formula	symmetry	system	expt.	method	remark	result
tetragonal Nb2RhPt	I4/mmm	-	-	r2SCAN	-	interband ε2 (0.5 eV) 22; interband ε2 (0.75 eV) 17; interband ε2 (1 eV) 20; interband ε2 (1.25 eV) 24; interband ε2 (1.5 eV) 32; interband ε2 (2 eV) 35
tetragonal Ti2RuNiP2	I-42d	-	-	MACE-MPA-0 (machine-learned potential)	-	lowest optical phonon at the zone centre (negative if imaginary) 115.2 cm⁻¹
orthorhombic Ag2GeSiSe4	Pmn21	-	-	r²SCAN+rVV10 shifted to the HSE06 gap	-	calculated onset above band gap 0.34 eV; onset of direct absorption at 10 per μm 2.32 eV; direct absorption at 589 nm 0.00 per μm; efficiency of an ideal solar cell 0.5 μm thick by direct absorption 14.2 %
triclinic CrMn2Fe4	P1	-	-	r2SCAN	-	magnetic moment 1.93 μB per atom
orthorhombic BaRhH3	C2221	-	-	r2SCAN	-	mean Bader charge (Ba) 1.43 e; mean Bader charge (Rh) -0.27 e; mean Bader charge (H) -0.39 e
HfNb3Co8	P3m1	-	-	r2SCAN	-	resistivity times mean free path along worst axis 20.9 ×10⁻¹⁶ Ω m²; spin polarisation of current 13 %
trigonal FrLa(SeO4)2	P-3	-	-	r2SCAN	-	energy above hull 0.0 meV/atom; density 4.22 g/cm³; formation energy with spin-orbit coupling -1.672 eV/atom
orthorhombic SrGeSe2	Pmc21	-	-	r²SCAN+SOC	The undoped crystal's own electrons and holes change the coefficient by 10 μV/K or more up to 10¹⁸ per cm³ at 900 K, and the second set's often at heavier doping and lower temperature too. Those values hang on the gap, and on giving electrons and holes the same relaxation time. r2SCAN usually makes a gap too narrow. HSE06 gives these bands a gap of 1.07 eV	undoped carriers of each sign (600 K) 7.5e+15 per cm³; undoped carriers of each sign (900 K) 2.9e+17 per cm³
wurtzite GaN	P63mc	+6.75% shear strain between [1-100] and [11-20]	unstrained GaN (P63mc): band gap 3.4 eV (bulk)	LAK	-	calculated band gap 2.29 eV
orthorhombic Sr(OH)2	Pnma	electrons in the conduction band	-	HSE06+SOC	-	Seebeck coefficient at 300 K (doping 1e+18 per cm³) -395 μV/K; Seebeck coefficient at 300 K (doping 1e+19 per cm³) -205 μV/K; Seebeck coefficient at 300 K (doping 1e+20 per cm³) -64 μV/K
tetragonal IrRh2Al3	P4/mmm	-	-	r²SCAN-L	-	density of states within about 0.4 eV of the Fermi level 0.328 states/eV per atom
hexagonal CeCuSi	P63/mmc	-	-	PBEsol	-	bulk modulus 96 GPa
tetragonal ScRu4Ge3	I4/mmm	-	-	r2SCAN	-	permittivity at 633 nm (ε1) 15; permittivity at 633 nm (ε2) 15
tetragonal Ba4Zr3TiO12(101) surface	P4/mmm	outermost layer a half-occupied layer of BaO, subsurface TiO2, from the bulk band edges	-	HSE06	-	surface ionization energy 6.19 eV
orthorhombic Rb2TlAgBr4	Cmcm	-	-	r²SCAN+rVV10	-	field gradient Vzz (Ag) -1.06 ×10²¹ V/m²; field gradient's asymmetry (Ag) 0.80
Ni3Ti-type HfPd3	-	-	volume 15.57 Å³/atom (diffraction)	HSEsol	-	volume 15.3 Å³ per atom